According to LDA, sodium yttrium sulfide (space group R-3m, No. 166) has an atomic volume of 21.2 Å³/atom. Experimentally, it has a volume of 22.49 Å³/atom (302 K, diffraction).
According to r²SCAN+U, Fe4O5(OH)3 (space group Pm) has an atomic volume of 9.2 Å³/atom.
According to PBEsol, beta-lithium nitride has an atomic volume of 8.4 Å³/atom. Experimentally, Li3N (P6/mmm) has a volume of 11.36 Å³/atom (diffraction).
According to r²SCAN+rVV10, TaSeS$_{3}$ (space group P-1, No. 2) has an atomic volume of 22.3 Å³/atom.
According to r²SCAN+rVV10, NaZrSe$_{2}$ (space group R-3m, No. 166) has an atomic volume of 22.2 Å³/atom.
According to PET-OMat-S (machine-learned potential), w-BN (space group P63mc) (+1% biaxial strain in the (10-10) plane) has an atomic volume of 6.1 Å³/atom. In experiments on unstrained BN (F-43m), the volume is 5.91 Å³/atom (diffraction).
At the GFN1-xTB (tight binding) level, c-boron phosphide (+1.5% equibiaxial strain in (110)) shows an atomic volume of 12.3 Å³/atom. Experimentally, unstrained BP (F-43m) has a volume of 11.77 Å³/atom (diffraction).
According to PET-OMAD-S (machine-learned potential), K8Se3S (space group Pm-3m) has an atomic volume of 35.7 Å³/atom.